First-principles data

rutile-type MnF<sub>2</sub> | LAK (remark: without LO-TO splitting) | top zone-centre optical mode: 485 cm⁻¹ [observed: highest zone-centre phonon 480.5 cm⁻¹ (rutile, antiferromagnetic, 5 K, Raman scattering)]